1. delafossite LaCuO2 (space group R-3m, No. 166): r2SCAN, at 300 K with vibrations volume at 300 K with vibrations by r2SCAN 18.20 Å³ per atom; vs experiment: volume = 18.10 Å³/atom (diffraction)